Simulation summary

We ran HSE06 hybrid DFT on GaSiTe₃ (C2/m) and found that its calculated minimum direct energy gap is 1.34 eV, its calculated fundamental gap including spin–orbit effects is 0.71 eV and its calculated smallest direct gap including spin–orbit coupling (SOC) is 1.38 eV.
We ran r2SCAN+rVV10 on CsKNbSeS₂ (P-1) and found that its calculated minimum direct energy gap is 1.33 eV.
When UOBr3 (C2/m) is calculated with r2SCAN+rVV10, the calculated minimum direct energy gap is 1.00 eV and the calculated fundamental gap including spin–orbit effects is 0.70 eV.
We ran CAM-B3LYP on ilmenite ferrous titanate (on the r2SCAN+U structure) and found that its calculated minimum direct energy gap is 5.95 eV.
When the yttrium tantalum oxide Y₃TaO₇ (P-1) is calculated with r2SCAN meta-GGA, the calculated minimum direct energy gap is 4.16 eV and the calculated fundamental gap including spin–orbit effects is 4.09 eV.
When the silver iron bromide AgFeBr₅ (C2/c) is calculated with HSE06 hybrid DFT, the calculated minimum direct energy gap is 0.54 eV.
We ran HSE06 hybrid DFT on C20H16Cl2O4 (P-1) and found that its calculated minimum direct energy gap is 3.13 eV and its calculated fundamental gap including spin–orbit effects is 3.13 eV.
When CsKMgF4 (I4mm) is calculated with HSE06 hybrid DFT, the calculated minimum direct energy gap is 8.25 eV and the calculated fundamental gap including spin–orbit effects is 7.92 eV.
We ran r2SCAN+rVV10 on the cesium protactinium selenide Cs₃PaSe₃ (C2/m) and found that its calculated minimum direct energy gap is 0.57 eV and its calculated fundamental gap including spin–orbit effects is 0.47 eV.
We ran r2SCAN0 on B1 rubidium iodide (on the r2SCAN+rVV10 structure) and found that its calculated minimum direct energy gap is 5.93 eV. As measured, it has a band gap of 6.3 eV (NaCl structure).
When the rubidium potassium gold hydride Rb₃KAu₂H₆ (P-3m1) is calculated with HSE06 hybrid DFT, the calculated minimum direct energy gap is 2.85 eV, the calculated fundamental gap including spin–orbit effects is 2.79 eV and the calculated smallest direct gap including spin–orbit coupling (SOC) is 2.79 eV.
We ran r2SCAN+U on α-NaVO3 (C2/c) and found that its calculated minimum direct energy gap is 3.69 eV. In experiments on it, the band gap is 3.1 eV (powder, 295 K, diffuse reflectance).
We ran HSE06 hybrid DFT on the potassium sodium molybdenum sulfide KNaMoS₄ (P2₁/m) and found that its calculated minimum direct energy gap is 2.12 eV and its calculated fundamental gap including spin–orbit effects is 2.08 eV.
We ran HSE06 hybrid DFT on the cesium lithium titanium bromide CsLiTiBr₆ (P312) and found that its calculated minimum direct energy gap is 2.85 eV, its calculated fundamental gap including spin–orbit effects is 2.67 eV and its calculated smallest direct gap including spin–orbit coupling (SOC) is 2.67 eV.
When C₁₀H₁₄N₈NiO₂ (C2/m) is calculated with HSE06 hybrid DFT, the calculated minimum direct energy gap is 5.25 eV.
When Pb₂SnGeTe₄ (P1) is calculated with HSE06 hybrid DFT, the calculated minimum direct energy gap is 0.99 eV, the density ρ is 7.13 g cm⁻³ and the signed distance to the hull of all other phases (positive above) is 28 meV/atom.